| Formula | Symmetry | System | Theory | Remark | Result | expt. |
|---|---|---|---|---|---|---|
| Zr₄RhCu | I422 | - | r2SCAN | - | unscreened free-electron (Drude) plasma energy 2.77 eV; minimum Drude plasma frequency over polarization directions 2.70 eV; ħω of the lowest plasmon 15.70 eV; localized surface plasmon resonance quality factor −ε1/ε2 at 633 nm 0.29; solar absorptance of an opaque sample 35 %; fraction of daylight transmitted by a 10-nm-thick film 22 % | - |
| Y3CuSnS7 | P63 | - | r2SCAN+SOC | - | thermoelectric power of the undoped crystal at 900 K -741 uV/K | - |
| BaYMnO₄ | Pnma | - | r2SCAN+U shifted to the HSE06 gap | - | threshold energy for direct absorption of 10 per micrometer 1.99 eV; α_dir(589 nm) 23 per μm; limiting efficiency of a 0.5-micrometre-thick solar cell based on the direct absorption spectrum 22.1 % | - |
| CrIrF6 | R-3 | at 300 K | r2SCAN+U | - | median MFP of heat-carrying phonons 50 nm; median vg of heat-carrying phonons 3.4 km/s; median relaxation time τ of the heat carriers 15 ps | - |
| GdNiAl₂ | Cmcm | - | r2SCAN | - | r2SCAN full-QHA average linear CTE at room temperature 9.9 ppm/K; minimum principal CTE α_min at room temperature (r2SCAN) 4.4 ppm/K; r2SCAN linear thermal expansion coefficient (LTEC) along the direction of maximum expansion at room temperature 12.3 ppm/K | - |
| silver aluminium telluride | I4̄2d | external pressure of 2 GPa | TASK | - | calculated energy gap 2.72 eV | AgAlTe2 (I-42d) at ambient pressure: band gap = 2.27 eV |
| K₃YbAt₆ | C2 | - | r2SCAN+rVV10 | - | nearest-neighbour bond length d(Yb–At) 3.13 Å; nearest-neighbour bond length d(K–At) 3.49 Å | - |
| Hf(AsO₄)F | C2/m | - | r2SCAN | - | high-frequency dielectric constant 3.35; ionic contribution to the dielectric constant 8.19; optical refractive index 1.83; Δn 0.055; reflectivity below the band gap 0.086; αel 9.40 Å³ per formula unit | - |
| Na₃CrNp₂S₆ | C2/m | - | r2SCAN shifted to the HSE06 gap | - | static refractive index n(0) 2.79; high-frequency dielectric constant 7.80; n(589 nm) 1.86; long-wavelength Δn 0.867; 589 nm birefringence 0.723; threshold energy for direct absorption of 1 per micrometer 1.20 eV | - |
| BL NaSnPO₃F(OH) | - | - | r2SCAN+rVV10 | - | interlayer separation energy 0.566 J m⁻²; interfacial shear stiffness 30.8 GPa/nm; vertical separation Δz from the lower layer's top atom to the upper layer's bottom atom 0.217 Å | - |
| orthorhombic Cu₃Sn(001) on hexagonal Ru(101̄0) | - | - | r2SCAN+rVV10 | - | work of interfacial separation 4.22 J m⁻²; closest atomic contact across the interface 2.67 Å; contact potential difference (CPD) -0.183 eV | - |
| NbCdI₄ | C2/m | [001], [010] shear strain component = +2.25% | r2SCAN+D3(BJ) | - | density of electronic states g(E) within roughly 0.2 eV on either side of the Fermi level 0.759 states/eV per atom; strain energy 1.019 meV per atom; shear stress 0.431 GPa | - |
| Y₂Pd₃Si₅ | Ibam | - | r2SCAN | - | avg. Bader charge (Y) 1.73 e; avg. Bader charge (Pd) -1.19 e; avg. Bader charge (Si) 0.02 e | - |
| LaRh₂In₂ | P4/nmm | - | r2SCAN | - | per-atom electron population of the occupied In(5s) states 1.1; centroid of the occupied In 5s PDOS (EF = 0) -5.99 eV; per-atom electron population of the occupied In(5p) states 1.9; centroid of the occupied In 5p PDOS (EF = 0) -2.66 eV | - |
| diphosphorus tetroxide | C2/c | - | r2SCAN+rVV10 | - | ΔE_hull 75 meV per atom; cohesive energy (E_coh) 5.03 eV per atom; ρ 2.64 g/cm^3 | P4O8 (orthorhombic): density = 2.539 g/cm³ (293 K) |
| AgZnAlF6 | P-31c | - | r2SCAN | - | average on-site force constant of Ag 52 N/m; average on-site force constant of Zn 186 N/m; average on-site force constant of Al 384 N/m; average on-site force constant of F 137 N/m | - |
| Tl₃MnAl₂Te₆ | C2/m | - | r2SCAN+rVV10 | - | Al NQCC (absolute value) 0.806 MHz; highest ν_NQR(Al) 0.236 MHz | - |
| HgGa₂Se₃ | P2₁/m | - | DD-r2SCANH with spin-orbit coupling | - | calculated energy gap 2.48 eV | - |
| AgSbTe | C2/m | - | r2SCAN | - | formation enthalpy -0.04 eV per atom | - |
| sulvanite-type copper tantalum sulfide | P4̄3m | - | r2SCAN | - | calculated minimum direct band gap 2.54 eV | - |
| TiFeZn | I4mm | - | r2SCAN | - | shear modulus G 30.3 GPa; Young modulus 83.5 GPa; lateral contraction ratio ν 0.38; ρ 6.72 g/cm^3; bulk modulus of elasticity 115 GPa; A^U 22 | - |
| Sc₃Ir₂PdSn₃ | P6̄2m | - | r2SCAN | - | shear modulus G 66.0 GPa; Young modulus 170 GPa; lateral contraction ratio ν 0.29; ρ 9.67 g/cm^3; bulk modulus of elasticity 130 GPa; A^U 0.45 | - |
| Cd₃TeS₂ | Fdd2 | - | HSE06 | - | calculated energy gap 1.67 eV | - |
| RbPdIrO₆ | P312 | - | r2SCAN | - | nearest-neighbour bond length d(Ir–O) 1.90 Å; nearest-neighbour bond length d(Pd–O) 1.98 Å; nearest-neighbour bond length d(Rb–O) 2.87 Å | - |
| orthorhombic OsP₂(101) on cubic GaAs(110), coincidence cell 2 | - | - | r2SCAN+rVV10 | - | work of interfacial separation 1.48 J m⁻²; closest atomic contact across the interface 2.33 Å; interface dipole 0.393 eV | - |
| Y₃Zn₂In₉ | Immm | - | r2SCAN | - | unscreened free-electron (Drude) plasma energy 3.71 eV; minimum Drude plasma frequency over polarization directions 3.33 eV; ħω of the lowest plasmon 12.06 eV; localized surface plasmon resonance quality factor −ε1/ε2 at 633 nm 0.27; solar absorptance of an opaque sample 32 %; fraction of daylight transmitted by a 10-nm-thick film 15 % | - |
| orthorhombic Sb2Se3 | Pnma | - | r2SCAN+rVV10 | - | formation enthalpy -0.29 eV per atom | formation enthalpy = -128 kJ/mol (at 298.15 K, by direct synthesis calorimetry) |
| WMo₂C₃ | P6₃/mmc | - | r2SCAN | - | ρ 10.79 g/cm^3; E_compound − E_competing phases 188 meV per atom; cohesive energy (E_coh) 6.99 eV per atom; Fermi-level density of states 0.30 per eV per atom | - |
| Ga₇AlSb₈ | F4̄3m | missing antimony atom, Wyckoff 16e, x = 0.37, y = 0.37, z = 0.37 | r2SCAN+rVV10 with HSE06 band edges | further charges may be stable | ε(+/2-) − Ev 0.35 eV; Ec − ε(+/2-) 0.57 eV; ε(2-/3-) − Ev 0.42 eV; Ec − ε(2-/3-) 0.51 eV | - |
| Ba2YCu4O8 | Cmmm | - | r2SCAN | - | unscreened free-electron (Drude) plasma energy 2.37 eV; minimum Drude plasma frequency over polarization directions 0.53 eV; ħω of the lowest plasmon 1.08 eV; transparency bandwidth above the plasmon resonance 0.00 eV; solar absorptance of an opaque sample 69 %; fraction of daylight transmitted by a 10-nm-thick film 65 % | - |
| V₅W₄Rh | P4/mmm | - | r2SCAN | - | shear modulus G 73.1 GPa; Young modulus 200 GPa; lateral contraction ratio ν 0.37; ρ 12.7 g/cm^3; bulk modulus of elasticity 257 GPa; A^U 0.57 | - |
| hcp Al | P63/mmc | -0.8% uniaxial strain along [0001] | vdW-DF3-opt1 | - | lowest optical-branch frequency at the BZ center (negative for an imaginary mode) 138.5 cm-1 | - |